DFT results

## Mg2NiO4 [Imma]
r2SCAN+U results
shear modulus: 70.2 GPa
Young's modulus: 184 GPa
Poisson ratio: 0.31
density: 4.05 g/cm³
hydrostatic bulk modulus: 160 GPa
universal anisotropy index: 1.2

## Zn2In2Se5 [R3m]
r2SCAN+rVV10 results
shear modulus: 19.9 GPa
Young's modulus: 52.9 GPa
Poisson ratio: 0.33
density: 5.55 g/cm³
hydrostatic bulk modulus: 51.9 GPa
universal anisotropy index: 0.71

## TlMg3In5Te12 [C2, monoclinic]
r2SCAN+rVV10 results
shear modulus: 14 GPa
Young's modulus: 36 GPa

## URhIn5 [P4/mmm, tetragonal]
r2SCAN results
shear modulus: 46.3 GPa
Young's modulus: 117 GPa
Poisson ratio: 0.27
density: 9.39 g/cm³
hydrostatic bulk modulus: 83.1 GPa
universal anisotropy index: 0.03

## Gd4Ni6Al23 [C2/m, monoclinic]
r2SCAN results
shear modulus: 71.4 GPa
Young's modulus: 175 GPa
Poisson ratio: 0.22
density: 4.95 g/cm³
hydrostatic bulk modulus: 105 GPa
universal anisotropy index: 0.27

## TiNb5Ir2 [P-4m2, tetragonal]
r2SCAN results
shear modulus: 106 GPa
Young's modulus: 276 GPa
Poisson ratio: 0.30
density: 11.1 g/cm³
hydrostatic bulk modulus: 227 GPa
universal anisotropy index: 0.44

## Y3ThP4 [Cmmm, orthorhombic]
r2SCAN results
shear modulus: 64 GPa
Young's modulus: 158 GPa

## Na3IrH6 [Pnma, orthorhombic]
r2SCAN results
shear modulus: 18.8 GPa
Young's modulus: 47.1 GPa
Poisson ratio: 0.25
density: 3.85 g/cm³
hydrostatic bulk modulus: 31.4 GPa
universal anisotropy index: 0.44

## Cu12Ga3Al [Im-3m, cubic]
r2SCAN results
shear modulus: 46 GPa
Young's modulus: 124 GPa

## Fe2Pt [Fd-3m, cubic]
r2SCAN results
shear modulus: 91 GPa
Young's modulus: 237 GPa

## OsVO4 [I4_1md, tetragonal]
r2SCAN+U results
shear modulus: 104 GPa
Young's modulus: 272 GPa

## Ru3PtGa4 [Pmmm, orthorhombic]
r2SCAN results
shear modulus: 97.7 GPa
Young's modulus: 255 GPa
Poisson ratio: 0.31
density: 11.8 g/cm³
hydrostatic bulk modulus: 219 GPa
universal anisotropy index: 0.05

## K4PdAs2S8 [P-1, triclinic]
r2SCAN+rVV10 results
shear modulus: 9.6 GPa
Young's modulus: 24.6 GPa
Poisson ratio: 0.28
density: 2.82 g/cm³
hydrostatic bulk modulus: 18.5 GPa
universal anisotropy index: 1.3

## SrCdAs2O7 [P-1, triclinic]
r2SCAN results
shear modulus: 35.8 GPa
Young's modulus: 92.7 GPa
Poisson ratio: 0.29
density: 5.09 g/cm³
hydrostatic bulk modulus: 74.1 GPa
universal anisotropy index: 0.39

## Cu2CdSiTeSe3 [Cm, monoclinic]
r2SCAN results
shear modulus: 25.2 GPa
Young's modulus: 66.8 GPa
Poisson ratio: 0.32
density: 5.53 g/cm³
hydrostatic bulk modulus: 62.8 GPa
universal anisotropy index: 0.86

## As2O3 [P2_1, monoclinic]
r2SCAN+rVV10 results
shear modulus: 13.8 GPa
Young's modulus: 33.8 GPa
Poisson ratio: 0.22
density: 4.12 g/cm³
hydrostatic bulk modulus: 17.2 GPa
universal anisotropy index: 1.9
measured: As2O3 (P21/c): bulk modulus 15.4 GPa (fitted together with its high-pressure forms, by compression); As2O3 (amorphous): shear modulus 4.5 GPa, Young's modulus 11.9 GPa, Poisson's ratio 0.32; As2O3 (phase not stated): density 3860 kg/m³ (293 K)

## Sr2C12HF [P3m1, trigonal]
r2SCAN results
shear modulus: 79 GPa
Young's modulus: 194 GPa

## Ba(XeF2)5(AsF6)2 [Fmmm, orthorhombic]
r2SCAN results
shear modulus: 5.7 GPa
Young's modulus: 15.5 GPa
Poisson ratio: 0.36
density: 4.09 g/cm³
hydrostatic bulk modulus: 17.6 GPa
universal anisotropy index: 1.5

## C12H8N4NiO2 [P21/c]
r2SCAN+rVV10 results
shear modulus: 14.8 GPa
Young's modulus: 38.1 GPa
Poisson ratio: 0.28
density: 1.81 g/cm³
hydrostatic bulk modulus: 16.3 GPa
universal anisotropy index: 10

## Mg4Rh2Ag [R-3m, rhombohedral]
r2SCAN results
shear modulus: 33.9 GPa
Young's modulus: 89.4 GPa
Poisson ratio: 0.32
density: 5.60 g/cm³
hydrostatic bulk modulus: 80.6 GPa
universal anisotropy index: 0.11

## Zn2Si2AsP3 [C2, monoclinic]
r2SCAN+rVV10 results
shear modulus: 57 GPa
Young's modulus: 141 GPa

## Sc2Be3C3 [P6_3/mmc, hexagonal]
r2SCAN results
shear modulus: 161 GPa
Young's modulus: 371 GPa

## YZr2Ga6 [P6/mmm]
r2SCAN results
shear modulus: 71.3 GPa
Young's modulus: 174 GPa
Poisson ratio: 0.22
density: 6.85 g/cm³
hydrostatic bulk modulus: 101 GPa
universal anisotropy index: 0.21

## Hf6In2N [P-3m1, trigonal]
r2SCAN results
shear modulus: 59.1 GPa
Young's modulus: 154 GPa
Poisson ratio: 0.30
density: 12.4 g/cm³
hydrostatic bulk modulus: 128 GPa
universal anisotropy index: 0.41